At the OFR2 level, antiperovskite Ca3SnO (space group Pm-3m, no. 221) (-1.5% (110) biaxial strain) shows a strain energy of 5.289 meV/atom and a ⟨σ_∥⟩ (tension positive) of -2.340 GPa.
At the r2SCAN level, MgAu6In (space group Amm2, no. 38) shows a B_0 of 129 GPa.
According to r2SCAN, Ca3NiAl3Ge2 (space group P-62m, no. 189) has a D(E_F) of 0.32 per eV per atom.
According to r2SCAN, the (110) face of FePt5 (space group P4/mmm, no. 123) (5.8 Å thin film) has a surface energy σ of 2.1 J/m^2.
According to r²SCAN+rVV10 with HSE06 band edges, a CdSiAs2(101) (I-42d)/PbSe(100) (Fm-3m) junction has a valence band lineup (film measured from the substrate) of -0.44 eV.
According to r²SCAN+rVV10, Ba3CaSe4 (space group Cmmm, no. 65) (at 600 kelvin) has an a-axis κ_ph within one 100 nm crystallite of 1.2 W m-1 K-1, a single-grain lattice thermal conductivity κ_l (b axis, 100 nm grain) of 1.1 W m-1 K-1 and a lattice thermal conductivity κ_L of an individual 100 nm crystallite along the c axis of 1.4 W m-1 K-1.
According to r²SCAN+rVV10, Cs3ScNp2Te6 (space group C2/m, no. 12) has a calculated smallest valence-to-conduction band separation at the same k-point of 0.95 eV.
At the HSE06 level, Rb2TiSi6O15 (space group Cc) shows an ion-clamped dielectric constant of 2.56, a refractive index of 1.60, a linear birefringence of 0.023, a sub-bandgap reflectance of 0.053 and an electronic polarizability α_e of 27.9 Å³ per formula unit.
At the PBEsol+SOC level, FeCo5 (space group P-62m, no. 189) shows a density of states N(E) averaged over approximately E_F ± 0.2 eV of 1.047 states/eV per atom, a highest spin moment of any atom of 2.361 μB and a magnitude of the largest atomic orbital magnetic moment of 0.081 μB.
According to r2SCAN, Li2PaWO6 (space group P-1, no. 2) has a spin polarisation of the current of 100 %.
According to M06-SX, NS (space group P2_1/c, no. 14) (at 1.5 GPa) (remark: doubtful: a label or description may not fit the structure that was computed) has a calculated energy band gap of 3.3 eV.
According to r²SCAN with HSE06 band edges, an Al self-interstitial in andalusite (Al2SiO5) (remark: further charges may be stable) has a free-to-bound emission linewidth at 300 K (hole capture in charge state +1) of 0.79 eV.
At the r2SCAN level, EuRuRhGe2 (space group I-4m2, no. 119) shows a reflectivity for light of wavelength 450 nm of 44 %, a reflectivity for light of wavelength 550 nm of 47 %, a reflectivity for light of wavelength 633 nm of 47 % and a reflectivity for light of wavelength 650 nm of 47 %.
At the r2SCAN level, Na2W4O13 (space group P-1, no. 2) shows a mean net atomic charge of Na from Bader analysis of 0.91 e, a mean net atomic charge of W from Bader analysis of 3.12 e and a mean net atomic charge of O from Bader analysis of -1.10 e.
At the r2SCAN level, ScAuSi (space group P-62m, no. 189) shows a volume-normalized absorption cross section of a small nanosphere in water (400–700 nm) of 11 μm²/μm³ and a volume-normalized absorption cross section of a small nanosphere in water (700–1350 nm) of 4.4 μm²/μm³.
According to r²SCAN+rVV10, Zr4N4AtI3 (space group Fmm2) has a calculated energy band gap of 1.5 eV.
According to r2SCAN, Ga3AlBSb5 (space group R3m, no. 160) (+1% (0001) biaxial strain) has a lattice strain perpendicular to the (0001) planes of -0.430 %.
At the r²SCAN + SOC level, C19H18FNO (space group P2_1, no. 4) shows a r²SCAN bandgap including SOC of 3.50 eV.
According to r²SCAN+U, TiNbO4 (space group I4_1md, no. 109) has a mean atomic spin moment of titanium including its induced spin density of 1 μB.
According to r2SCAN, YMg7 (space group Fm-3m) has an Y local moment of 0.54 μB.
According to PET-OMat (a learned potential that was trained on PBE), at its own relaxed structure and not DFT's, Mn3B4 (space group Immm) has an atomic volume of 8 Å³/atom. As measured, it has a volume of 8.24 Å³/atom (diffraction).
According to rVV10, C9H9ClO3 (space group P2_1, no. 4) (remark: doubtful) has an effective mass of electrons of 6.16 m0.
At the r2SCAN level, a neutral S vacancy in BaAg2S2 (space group P-3m1) (S-rich) shows an E_form of 2.9 eV.
At the r²SCAN with HSE06 band edges level, Si vacancy in MgBeSi2P4 (space group I-4) (site 2d at 0 0.5 0.75, in the growth that favours it most) shows a formation energy in the +2 charge state with the Fermi level at the valence band maximum of 0.85 eV, a formation energy in the +1 charge state with the Fermi level at the valence band maximum of 1.35 eV, a formation energy in the 0 charge state with the Fermi level at the valence band maximum of 2.02 eV, a formation energy in the -1 charge state with the Fermi level at the valence band maximum of 4.15 eV, a formation energy in the -2 charge state with the Fermi level at the valence band maximum of 6.43 eV and a formation energy in the -3 charge state with the Fermi level at the valence band maximum of 8.80 eV.